Computed values

Zr₄TaN₄ (#87) by r2SCAN meta-GGA → DOS at the Fermi level (SOC included) 0.28 per eV per atom, spin-orbit-corrected cohesive energy E_coh 7.11 eV atom⁻¹
melt-quenched amorphous ZrTaOx (Zr:Ta = 78:22) by r2SCAN+rVV10 (remark: a learned potential made the glass) → material density 6.14 g/cm³
Tl3Bi2Cl9 (P321) by r2SCAN+rVV10 → energy above the convex hull 57 meV atom⁻¹, cohesive energy (E_coh) 2.92 eV atom⁻¹, D_calc 5.12 g/cm³, ΔHf (incl. SOC) -1.111 eV atom⁻¹
BiNiO(AsO₄) (#2) by r2SCAN+U+rVV10 → max. atomic moment 1.71 μB, magnetic polarization J 0.00 T, E(lowest non-FM order) − E(FM) -4 meV per magnetic atom
ZnTlAs3O6 (R3) by r2SCAN meta-GGA → theoretical minimum direct band gap 3.389 eV
Bi2Te3-type In2Te3 (R-3m), holes by HSE06 + SOC → Seebeck coefficient S at T = 300 K and doping concentration 1e+21 cm⁻³ 2 uV/K
TiF4 (Pnma), Ta on Ti's site, site 4c at 0.07 0.25 0.14, in the growth that favours it most by r2SCAN+rVV10 with HSE06 band edges (remark: further charges may be stable; Its formation energy is below zero at every Fermi level, so either the crystal takes up this defect in bulk, or a competing phase that would limit it isn't listed) → formation energy with the Fermi level at midgap -1.77 eV
melt-quenched amorphous AlTiOx (Al:Ti = 87:13) by r2SCAN+rVV10 (remark: a learned potential made the glass) → harmonic lattice specific heat CV at 100 K 0.220 kJ/(kg K), harmonic lattice specific heat CV at 150 K 0.390 kJ/(kg K), harmonic lattice specific heat CV at 200 K 0.541 kJ/(kg K), harmonic lattice specific heat CV at 250 K 0.665 kJ/(kg K), harmonic lattice specific heat CV at 300 K 0.763 kJ/(kg K), harmonic lattice specific heat CV at 400 K 0.897 kJ/(kg K)
SrLaAgAl (#216) by LAK → theoretical VBM–CBM gap 0.00 eV
Rb6InP3S14 (C2/c), Br on S's site, site 8f at 0.07 0.05 0.35, in the growth that favours it most by r2SCAN+rVV10 with HSE06 band edges → ΔEf(q = +1) with the Fermi energy at the VBM 0.03 eV, ΔEf(q = 0) with the Fermi energy at the VBM 1.56 eV, ΔEf(q = -1) with the Fermi energy at the VBM 3.37 eV
Y₂Pd₂O₅ (#84) by r2SCAN meta-GGA → 16 component of the elastic stiffness tensor in Voigt notation 43.0 GPa
melt-quenched amorphous In–As–Se (12 at.% In, 28 at.% As and 60 at.% Se) by r2SCAN+rVV10 (remark: a learned potential made the glass) → material density 4.80 g/cm³
Rb₂TeO₂F₄ (#87), uniaxial strain ε = -2.4% along [001] by GGA-PBEsol → volume per atom 19.2 Å³ per atom
CsCu₂PtCl₈ (#148) by r2SCAN+U+rVV10 → formation energy -0.92 eV atom⁻¹
Cr₃GaN (#115) by r2SCAN meta-GGA → Drude plasma frequency 2.80 eV, Fermi velocity vF (rms) 2.77 ×10⁵ m/s, ρ0 × λ 18.7 ×10⁻¹⁶ Ω m², min. plasma freq. 1.56 eV, largest principal plasma frequency 3.25 eV, best-axis ρλ 14.7 ×10⁻¹⁶ Ω m²
spinel Mg₂GeO₄, +3% uniaxial deformation along [001], cell otherwise fixed by HISS (remark: without LO-TO splitting) → highest phonon wavenumber at q = 0 (without LO–TO splitting) 792 cm⁻¹; vs measured: unstrained Mg2GeO4 (Fd-3m): highest zone-centre phonon = 777 cm⁻¹ (powder, Raman)
BaSi (#63) by r2SCAN + SOC (remark: The undoped crystal's own electrons and holes change the coefficient by 10 μV/K or more up to 10²⁰ per cm³ at 300 K, up to 10²⁰ at 600 K and up to 10²¹ at 900 K, and the second set's often at heavier doping and lower temperature too. Those values, of which some even have their sign reversed, hang on the overlap, and on giving electrons and holes the same relaxation time. r2SCAN can close a real gap. HSE06 gives these bands no gap) → ni(300 K) 3.4e+20 cm⁻³, ni(600 K) 4.1e+20 cm⁻³, ni(900 K) 5.2e+20 cm⁻³
Ca₄GeN₄ (#14), hole transport by r2SCAN + SOC → Seebeck coefficient S at T = 900 K and doping concentration 1e+18 cm⁻³ 823 uV/K, Seebeck coefficient S at T = 900 K and doping concentration 1e+19 cm⁻³ 625 uV/K, Seebeck coefficient S at T = 900 K and doping concentration 1e+20 cm⁻³ 427 uV/K, Seebeck coefficient S at T = 900 K and doping concentration 1e+21 cm⁻³ 232 uV/K
C₂H₈ONI (#2) by r2SCAN+rVV10 → one-dimensional rms displacement of C atoms at 0 K 0.076 Å, one-dimensional rms displacement of H atoms at 0 K 0.146 Å, one-dimensional rms displacement of O atoms at 0 K 0.081 Å, one-dimensional rms displacement of N atoms at 0 K 0.077 Å, one-dimensional rms displacement of I atoms at 0 K 0.053 Å
MgBeCd4Se2Te4 (C2) by optB88-vdW → CBM effective mass 0.10 m_0
KCuCl₄ (#14) by r2SCAN+rVV10 shifted to the HSE06 gap → theoretical absorption onset energy minus bandgap 0.07 eV, absorption threshold for vertical transitions at α = 10 μm⁻¹ 2.12 eV, coefficient of direct absorption for 589 nm light 8.1 per μm, ideal solar cell efficiency for a 0.5 μm thick absorber with direct absorption only 21.9 %
TaZn3 (P63/mmc), Nb substituting for Ta (site 2 of 2), 1 in 12 by r2SCAN meta-GGA → lattice parameter a 5.510 Å, c-axis lattice parameter 8.932 Å, doped-site bond distance d_avg, averaged over the 12 nearest neighbours 2.751 Å, relative change in volume per atom 0.085 %
SrCdO₂ (#166) by HSE06 with spin-orbit coupling where it matters, over all directions → CBM effective mass 0.30 m_0
Au₂SnS₃ (#36) by HSE06 + SOC → conductivity-to-relaxation-time ratio (undoped, a direction, 900 K) 3.5e-05 ×10¹⁸ per Ω m s, undoped electrical conductivity over relaxation time along the b axis at 900 K 4.5e-05 ×10¹⁸ per Ω m s, ratio of c-axis electrical conductivity to relaxation time at 900 K without doping 5.5e-05 ×10¹⁸ per Ω m s
Mg₃Ag₄Ga (#166) by r2SCAN meta-GGA → formation energy -0.16 eV atom⁻¹
Mg2MnWO6 (P21/c) by r2SCAN+U → Neel temperature 8.8 K, mean-field estimate of the ordering temperature 12 K, Curie-Weiss temperature θCW -17 K, energy span of the magnon dispersion 1.5 meV, max. magnon speed 1.0 km/s, minimum magnon velocity v_min 0.42 km/s
BiSb₂Se₄ (#63) by r2SCAN+rVV10 → formation energy -0.22 eV atom⁻¹
TmBi2O4Cl (P4/mmm), S substituting for Cl, 1 in 4 by GGA-PBEsol → near-Fermi-level density of states (DOS, window half-width ≈ 0.4 eV) 0.755 states/eV per atom, spin polarization near EF -83.30 %, M_tot per cell 8.961 μB, largest local magnetic moment (spin contribution) 1.874 μB
Fe₅B₃ (#140) by r2SCAN meta-GGA → nearest-neighbour B–B distance 1.80 Å, shortest Fe–B bond length 2.15 Å
B2 RhAl (Pm-3m) by GGA-PBEsol → D_calc 8.22 g/cm³, energy relative to competing phases -171 meV atom⁻¹, Fermi-level density of states 0.23 per eV per atom; vs measured: density = 8.1 g/cm³ (X-ray)
Mg₇Au (#225) by r2SCAN meta-GGA → Au-5d N(EF) per eV per Au atom 0.067
Hg2GeO4 (Fddd), Hg on Ge's site by r2SCAN+rVV10 with HSE06 band edges (remark: further charges may be stable) → Franck-Condon shift dFC for capture of a hole by a center of charge -1 0.27 eV, PL FWHM (300 K, hole capture, initial charge -1) 0.28 eV